SnGeSi₄ (I4̄m2, no. 119), +1.5% equibiaxial strain in (001) by GGA-PBEsol => lattice parameter a 4.049 Å, c 16.80 Å, mass per unit volume 3.661 g/cm^3, average nearest-neighbor distance 2.429 Å, shortest bond length from Sn to its first coordination sphere 2.561 Å, longest Sn–X distance (X = first-shell neighbor) 2.561 Å
Y2Sc5InN8 (Cmmm), Zr substituting for Y (site 2 of 2), 16.7% Zr by r²SCAN => lattice parameter a 6.553 Å, b lattice parameter 9.213 Å, c 6.545 Å, average distance from the impurity site to the 6 nearest atoms 2.235 Å, per-atom volume change ΔV/V_0 -1.052 %
ZrSiC2 (R3m), at 20 GPa by r²SCAN => lattice parameter a 3.185 Å, c 16.49 Å, mass per unit volume 4.929 g/cm^3, average nearest-neighbor distance 1.913 Å, shortest bond length from Si to its first coordination sphere 1.837 Å, longest Si–X distance (X = first-shell neighbor) 1.915 Å
PtBiSe (P213) by GGA-PBEsol => lattice parameter a 6.447 Å, mass per unit volume 11.97 g/cm^3, average nearest-neighbor distance 2.650 Å; vs expt.: a = 6.42 Å
antifluorite sodium sulfide, under 2 GPa by GGA-PBEsol => lattice parameter a 6.366 Å, mass per unit volume 2.009 g/cm^3, average nearest-neighbor distance 2.757 Å, shortest bond length from S to its first coordination sphere 2.757 Å, longest S–X distance (X = first-shell neighbor) 2.757 Å, dilatation ΔV/V -5.709 %; vs expt.: Na2S (Fm-3m) at ambient pressure: density = 1.856 g/cm³ (293 K); Na2S (antifluorite, Fm-3m) at ambient pressure: a = 6.526 Å
Sr₂WVO₆ (Fm3̄m, no. 225) by PBE+U => lattice parameter a 8.075 Å
Cs₂PbHgBr₆ (P4/mmm, no. 123) by GGA-PBE => lattice parameter a 5.901 Å, c 11.51 Å, mass per unit volume 4.776 g/cm^3, average nearest-neighbor distance 3.090 Å, shortest bond length from Pb to its first coordination sphere 2.950 Å, longest Pb–X distance (X = first-shell neighbor) 3.018 Å
SrAlSiH (P3m1), -0.75% biaxial strain in the (0001) plane by GGA-PBEsol => lattice parameter a 4.172 Å, c 4.818 Å, mass per unit volume 3.285 g/cm^3, average nearest-neighbor distance 2.105 Å, shortest bond length from Al to its first coordination sphere 1.761 Å, longest Al–X distance (X = first-shell neighbor) 1.761 Å; vs expt.: unstrained SrAlSiH (P3m1): a = 4.214, c = 4.952 Å (powder)
NiAs-type IrSn, -0.8% equibiaxial strain in (0001) by GGA-PBEsol => lattice parameter a 3.948 Å, c 5.634 Å, mass per unit volume 13.57 g/cm^3, average nearest-neighbor distance 2.680 Å, shortest bond length from Ir to its first coordination sphere 2.680 Å, longest Ir–X distance (X = first-shell neighbor) 2.817 Å; vs expt.: unstrained IrSn (B8_1, P63/mmc): a = 3.98 Å
In₇As₆Sb (I4̄m2, no. 119) by r²SCAN => lattice parameter a 4.378 Å, c 42.99 Å
cubic strontium fluoride, under 6 GPa by GGA-PBEsol => lattice parameter a 5.625 Å, mass per unit volume 4.689 g/cm^3, average nearest-neighbor distance 2.436 Å, shortest bond length from F to its first coordination sphere 2.436 Å, longest F–X distance (X = first-shell neighbor) 2.436 Å, dilatation ΔV/V -6.754 %; vs expt.: SrF2 (Fm-3m) at ambient pressure: a = 5.798 Å (298 K); SrF2 (fluorite, Fm-3m) at ambient pressure: density = 4.24 g/cm³
Mo3VS8 (P-6m2), Br substituting for S (site 2 of 4), 12.5% Br by PBE+D3(BJ) => lattice parameter a 3.161 Å, c 24.30 Å, average distance from the impurity site to the 3 nearest atoms 2.506 Å, per-atom volume change ΔV/V_0 2.676 %
LiPd (P-6m2) by GGA-PBEsol => lattice parameter a 2.740 Å, c 4.150 Å, mass per unit volume 6.975 g/cm^3, average nearest-neighbor distance 2.609 Å; vs expt.: a = 2.767, c = 4.131 Å (diffraction)
AlCu (P3m1, no. 156) by GGA-PBEsol => lattice parameter a 2.745 Å, c 8.266 Å, mass per unit volume 5.576 g/cm^3, average nearest-neighbor distance 2.532 Å; vs expt.: AlCu (body-centered orthorhombic): density = 5.13 g/cm³
rutile-type ruthenium dioxide, +0.75% [110] uniaxial strain by GGA-PBEsol => lattice parameter a 4.484 Å, c 3.083 Å, mass per unit volume 7.130 g/cm^3, average nearest-neighbor distance 1.938 Å, shortest bond length from Ru to its first coordination sphere 1.933 Å, longest Ru–X distance (X = first-shell neighbor) 1.977 Å; vs expt.: unstrained RuO2 (P42/mnm): density = 7 g/cm³; unstrained RuO2 (tetragonal, P42/mnm): a = 4.51, c = 3.11 Å
MnCoNi₂ (Pmmm, no. 47) by GGA-PBEsol (remark: not the ground state) => lattice parameter a 2.438 Å, b lattice parameter 3.498 Å, c 4.886 Å, mass per unit volume 9.218 g/cm^3, average nearest-neighbor distance 2.421 Å, separation of the closest pair of atoms 2.405 Å